Calculated properties

1. tetragonal AuHf (P4/nmm): DFT (r2SCAN) resistivity rise at 300 K 0.35 % per K, resistivity at 77 K 3.1 μΩ cm, resistivity of 8nm wire along best of three axes at 300 K 28 μΩ cm, current weighted mean free path at 300 K 9.6 nm, Drude lifetime at 300 K 15 fs, electronic thermal conductivity by Wiedemann Franz at 300 K 46 W/(m K)
2. Y2MgAu4Al3 (P-4m2): DFT (r2SCAN) (remark: metallic, and in good metals electrons carry most of the heat) bulk over shear modulus 3.36, longitudinal sound speed 3.99 km/s, transverse sound speed 1.84 km/s, mean sound speed 2.07 km/s, Debye temperature 228 K, minimum lattice thermal conductivity 0.58 W/(m K)
3. monoclinic Au₂HgS₂ (C2/m): r2SCAN+rVV10 electron effective mass 0.27 electron masses
4. rhombohedral AlIn₄As₄Sb (R3m), strained +2.25% in shear between [11̄00] and [112̄0]: evGW0@r2SCAN (remark: doubtful: the result may have an error that comes from the set-up or the analysis) theoretical band gap 0.6 eV
5. triclinic WLiCl₆ (P1): r2SCAN+U+rVV10 bulk modulus 15 GPa
6. K2Hf(PO4)2 (P-3): DFT (r2SCAN) elastic constant (C11) 82.8 GPa, elastic constant (C12) 3.1 GPa, elastic constant (C13) 36.1 GPa, elastic constant (C33) 97.7 GPa, elastic constant (C44) 18.8 GPa, elastic constant (C14) 5.7 GPa
7. hexagonal CeOBr₂ (P6₃/mmc): hybrid DFT (HSE06) theoretical least direct gap 2.05 eV, theoretical band gap with spin-orbit coupling 1.68 eV, theoretical least direct gap with spin-orbit coupling 1.80 eV
8. cubic LaC₂ (Fm3̄m): MACE-MPA-0 (machine-learned potential) volume 18 Å³ per atom; vs measured: LaC2 (I4/mmm): volume = 16.95 Å³/atom (diffraction)
9. orthorhombic ZrHfFe₂Mn₂Si₄ (C222), strained +1.8% in shear between [010] and [001]: SevenNet-0 (machine-learned potential) (remark: doubtful: it relaxed to a cell whose proportions differ from the given one's by over 8%) lowest optical phonon at the zone centre (negative if imaginary) 64.42 cm⁻¹
10. orthorhombic In₄Pt₂Zr₅ (Pbam), (111) slab: DFT (r2SCAN) work function 3.7 eV
11. AlₓGa₁₋ₓSb (x = 0.6875)–AlAs₁₋ₓSbₓ (x = 0.875) heterointerface on InAs(001): HSE06 + SOC electron barrier from the first layer into the second -0.026 eV, hole barrier from the first layer into the second 0.224 eV, theoretical first layer's gap 1.298 eV, theoretical second layer's gap 1.497 eV
12. tetragonal Zn₃Au₄Ba₂Ge (P4̄m2): DFT (r2SCAN) bulk modulus 69 GPa
13. trigonal MoPdBaO₆ (P312), temp. 600 K: DFT (r2SCAN) lattice thermal conductivity (a) 2.2 W/(m K), lattice thermal conductivity (b) 2.2 W/(m K), lattice thermal conductivity (c) 1.2 W/(m K)
14. hexagonal HfSe (P6̄m2): DFT (r2SCAN) reflectance (450 nm) 43 %, reflectance (550 nm) 46 %, reflectance (633 nm) 49 %, reflectance (650 nm) 50 %
15. orthorhombic InRuLa₂ (Cmcm): DFT (r2SCAN) quadrupole coupling size (Ru) 169 MHz, highest NQR line (Ru) 50.6 MHz, field gradient Vzz (In) -16.2 ×10²¹ V/m², field gradient's asymmetry (In) 0.12, quadrupole coupling size (In) 303 MHz, highest NQR line (In) 50.5 MHz
16. Ta3W2Mo4 (P-3m1): DFT (r2SCAN) shear modulus 112 GPa, Young's modulus 295 GPa, Poisson ratio 0.31, density 14.6 g/cm³, hydrostatic bulk modulus 263 GPa, universal anisotropy index 0.26